First-principles data

crystal	space group	system	experiment	method	remark	highest zone-center phonon frequency [cm-1]
AsPO2F6	P-1	at 8 GPa	-	r2SCAN+D3(BJ)	without LO-TO splitting	1217
Rb4Na2AsP	P-6m2	on the lattice of K4Na2AsP	-	PET-OMat-S+D3(BJ) (machine-learned potential)	without LO-TO splitting	187
Cu3AuS2	P1	-	-	r2SCAN	without LO-TO splitting	381
1T-PtS2	P-3m1	+3% biaxial strain in the (10-10) plane	PtS2 (P-3m1): highest zone-centre phonon 343 cm⁻¹ (film, Raman)	SevenNet-l3i5+D3(BJ) (machine-learned potential)	without LO-TO splitting	293